First-principles data

In3YSb2Te6 in Cm; PBEsol; lowest zone-center optical phonon frequency (negative if imaginary) 38.84 cm-1
KTe (dipotassium ditelluride) in P6_3/mmc; PET-OMat-S (machine-learned potential); lowest zone-center optical phonon frequency (negative if imaginary) 28.94 cm-1
ZrSe2Br2 in C2/m, -3.6% biaxial strain in the (001) plane; HSE06+D3; lowest zone-center optical phonon frequency (negative if imaginary) 61.80 cm-1
Pt4NiPd3Si4 in I-42m; PBEsol; lowest zone-center optical phonon frequency (negative if imaginary) 45.49 cm-1
CoPdNi4 in Cmmm, +0.75% biaxial strain in the (001) plane; r²SCAN; lowest zone-center optical phonon frequency (negative if imaginary) 146.8 cm-1
Co2HfSi2 in I4/mmm, +1.2% shear strain between [100] and [001]; r²SCAN; lowest zone-center optical phonon frequency (negative if imaginary) 139.6 cm-1
CsRbPdC2 in P3m1; HISS+SOC; lowest zone-center optical phonon frequency (negative if imaginary) 34.72 cm-1
Li2TiO3 in Imm2; PBEsol; lowest zone-center optical phonon frequency (negative if imaginary) 160.7 cm-1; ⟨ε∞⟩ 5.057; average κL at 300 K 10.09 W/(m·K); isotropic average of the lattice thermal conductivity tensor at 300 K in the absence of isotopic disorder 10.21 W/(m·K); directionally averaged long-wavelength refractive index 2.249; vs lab value: Li2TiO3 (C2/c): thermal conductivity 3 W/(m K) (polycrystal, 300 K, laser flash diffusivity and heat capacity)